Calculated properties

Calculations on Nb2SiSe4 [P21/c] with HSE06 yield a calculated single-layer band gap of 0.79 eV. Calculations on Sc6CrRh5 [Immm] with r2SCAN yield a Cr-site V_zz of 0.44 ×10²¹ V/m², an asymmetry parameter of the electric field gradient at Cr of 0.80, an abs(C_Q) for Cr of 1.59 MHz and a highest nuclear quadrupole resonance frequency of chromium of 0.875 MHz. With r2SCAN, we obtain for MnBaO₂Se [Cmcm] (remark: without LO-TO splitting) a maximum zone-center phonon frequency (no LO-TO splitting) of 638 cm-1. Calculations on the silver copper vanadium oxide AgCuVO₄ [Pnma] with r2SCAN yield a largest atomic magnetic moment of 0.63 Bohr magnetons, a volume magnetization μ_0M of 0.00 T and an energetic preference for ferromagnetism over the lowest-lying alternative ordering of -26 meV per magnetic atom. When it is measured, the ordered moment is 0.13 μB (for Cu, 0.13 K, neutron powder diffraction). Calculations on the Y-Co-Bi compound Y₅CoBi₂ [Pnma] with r2SCAN+rVV10 yield a volume magnetization μ_0M of 0.017 T and a spin polarization ratio at the Fermi level of -63 %. With HSE06, we obtain for a N_O center in Al₂Ca₄Si₂O₁₁ [C2] (4c position, (x, y, z) = (0.02, 0.79, 0.75)) a transition level ε(0/+1) measured from the VBM of 0.66 eV, a transition level ε(0/+1) measured down from the CBM of 5.91 eV, a transition level ε(-1/0) measured from the VBM of 1.68 eV and a transition level ε(-1/0) measured down from the CBM of 4.89 eV. Calculations on the Ca-Mn-Sn compound CaMnSn [P4/nmm] with r2SCAN shifted to the HSE06 gap yield a calculated offset of the absorption onset above the band gap of 0.09 eV, a threshold energy for direct absorption of 10 per micrometer of 1.23 eV, an α_dir(589 nm) of 47 per μm and a maximum theoretical PV efficiency for a 0.5-micrometer-thick absorber (direct absorption only) of 13.0 %. Calculations on Au₂GeTe₃ [Imm2] with PBEsol yield a calculated band-gap energy of 0.00 eV. With r2SCAN, we obtain for the (101̄2) surface plane of barium titanium vanadium oxide BaTiV₂O₈ [P3̄m1] (O-terminated, with O beneath, from the bulk band edges) a surface ionization potential of 7.66 eV. Calculations on the barium palladium silicide Ba₃Pd₄Si₄ [Immm] with r2SCAN yield a plasma frequency ω_p of 3.36 eV, a root-mean-square Fermi velocity of 4.35 ×10⁵ m/s, a resistivity–mean free path product (ρλ) of 20.2 ×10⁻¹⁶ Ω m², a minimum plasma frequency of 2.47 eV, a largest principal value of ω_p of 4.07 eV and a ρλ along the most favorable axis of 14.1 ×10⁻¹⁶ Ω m². Calculations on SnSr₂O₂Se₂ [C2/m] (at a temperature of 300 K) with r2SCAN yield a median heat-carrier MFP of 18 nm, a median velocity of the phonons responsible for heat conduction of 2.2 km/s and a median relaxation time of heat-carrying phonons of 8.1 ps. Calculations on CaZnF4 [I41/a] (ion: Mn2+, site: Ca) with a hybrid's calculation of manganese's light (HSE06 ΔSCF on r2SCAN+U's structure, scaled to measurement) yield a luminescence energy of divalent manganese of 2.59 eV. With r2SCAN, we obtain for the plutonium osmium boride PuOs₃B₂ [P6/mmm] a volume-normalized absorption cross section of a small nanosphere in water (400–700 nm) of 13 μm²/μm³ and a volume-normalized absorption cross section of a small nanosphere in water (700–1350 nm) of 4.9 μm²/μm³. Calculations on the lanthanum copper aluminum sulfide LaCu₂AlS₄ [I222] with r2SCAN yield an abs(C_Q) for Cu of 41.0 MHz, a highest nuclear quadrupole resonance frequency of copper of 21.7 MHz, an Al-site V_zz of 0.132 ×10²¹ V/m², an asymmetry parameter of the electric field gradient at Al of 0.58, an abs(C_Q) for Al of 0.469 MHz and a highest nuclear quadrupole resonance frequency of aluminum of 0.133 MHz. Calculations on an In_Cu center in stannite-type HgCu₂SiTe₄ (on 1 of 8 sublattice sites) with LDA (remark: doubtful: it includes the strain energy of another functional's geometry) yield an energy of substitution of 1.17 eV. Calculations on the cesium chromium fluoride CsCr₃F₉ [P6/mmm] with r2SCAN+U yield a real relative permittivity (n² − k²) at 633 nm of 1.2 and an imaginary permittivity ε″ at 633 nm of 0.12. With r2SCAN, we obtain for the Mg-Pt-Au compound Mg₄PtAu₃ [P4/mmm] an imaginary part of the dielectric constant due to interband transitions at 3 eV of 3.8 and an imaginary part of the dielectric constant due to interband transitions at 5 eV of 2.5. Calculations on C14H7ClN4O5 [P-1] with r2SCAN+rVV10 yield a Bader partial charge averaged over C sites of 0.27 e, a Bader partial charge averaged over H sites of 0.20 e, a Bader partial charge averaged over O sites of -0.62 e, a Bader partial charge averaged over N sites of -0.46 e and a Bader partial charge averaged over Cl sites of -0.17 e. With SevenNet-0 (machine-learned potential), we obtain for the Nb-Ru-Cu compound Nb₃Ru₄Cu [I4/mmm] a lowest zone-center optical phonon frequency (negative if imaginary) of 59.76 cm-1. With PBEsol, we obtain for rhombohedral lanthanum aluminate (remark: without LO-TO splitting) a maximum zone-center phonon frequency (no LO-TO splitting) of 752 cm-1. Calculations on Sr2MnAs2 [Ibam] with r2SCAN+rVV10 yield an ω_max of 240 cm-1, an ω_LO,max at Γ of 239 cm-1, an arithmetic mean of the phonon frequencies of 134 cm-1, a T_D derived from the average phonon frequency of 257 K, a largest phonon band gap of 0 cm-1 and a zero-point energy of 24.9 meV atom⁻¹. With r2SCAN+SOC, we obtain for W₄TaZrHf₂Si₄ [Amm2] a calculated band-gap energy of 0.00 eV. Calculations on the La-Rh-Sn compound La₄Rh₂Sn [Cc] with r2SCAN yield a plasma frequency ω_p of 1.27 eV, a root-mean-square Fermi velocity of 1.73 ×10⁵ m/s, a resistivity–mean free path product (ρλ) of 56.0 ×10⁻¹⁶ Ω m², a minimum plasma frequency of 1.02 eV, a largest principal value of ω_p of 1.43 eV and a ρλ along the most favorable axis of 45.6 ×10⁻¹⁶ Ω m². Calculations on TlCrMo2O8 [P-3m1] with HSE06 yield a calculated band-gap energy of 4.16 eV.